DFT results

Within HSE06, LiO2 [P21/c] is found to have a computed electronic band gap of 1.7 eV. GaTa(PO4)2(SO4) [Cc] was studied in HSE06, where its computed electronic band gap equals 5.2 eV. Within HSE06, Ga3AlAsSb3 [Cm] is found to have a computed electronic band gap of 0.8 eV. ordered Si0.5Ge0.5 [Imm2] (-2.4% biaxial strain in the (001) plane) was studied in PBEsol, where its computed electronic band gap equals 0.0 eV. Experiment gives Si0.5Ge0.5 (alloy, amorphous) an optical gap of 1.45 eV (film, hydrogenated a-Si,Ge:H, about 50 at.% Ge, glow discharge, Tauc plot). Within G₀W₀@r2SCAN, plus r2SCAN's shift by spin-orbit coupling, cesium triborate [P212121] (on the r2SCAN structure) is found to have a computed electronic band gap of 8.8 eV. Experimentally, CsB3O5 (P212121) has an optical gap of 7.42 eV (absorption edge). Sr2CuAuAs2 [P-6m2] was studied in HSE06, where its computed electronic band gap equals 0.0 eV. Within v2-sregTM, Pt2CoSi [Fmmm] is found to have a computed electronic band gap of 0.0 eV. CsLaTe2 [R3m] was studied in LDA (VWN), where its computed electronic band gap equals 1.7 eV. Within r²SCAN, TiTa2Fe4IrSn3 [I-4m2] is found to have a computed electronic band gap of 0.0 eV. MgZnPbAs2 [P3m1] was studied in HSE06, where its computed electronic band gap equals 0.3 eV. Within HSE06, ordered GaTe0.5Se0.5 [R-3m] (+3% shear strain between [11-20] and [1-100]) is found to have a computed electronic band gap of 0.0 eV. Experiment gives GaTe0.5Se0.5 (alloy, monoclinic, C2/m) a band gap of 1.8 eV (nanostructure, photoluminescence). Within PBE+D3, spinel iron orthogermanate (remark: D3 may have made this false) is found to have a computed electronic band gap of 0.0 eV. In experiments on Fe2GeO4 (Fd-3m), the optical gap is 2.3 eV (spinel, single crystal, approximate, optical absorption edge).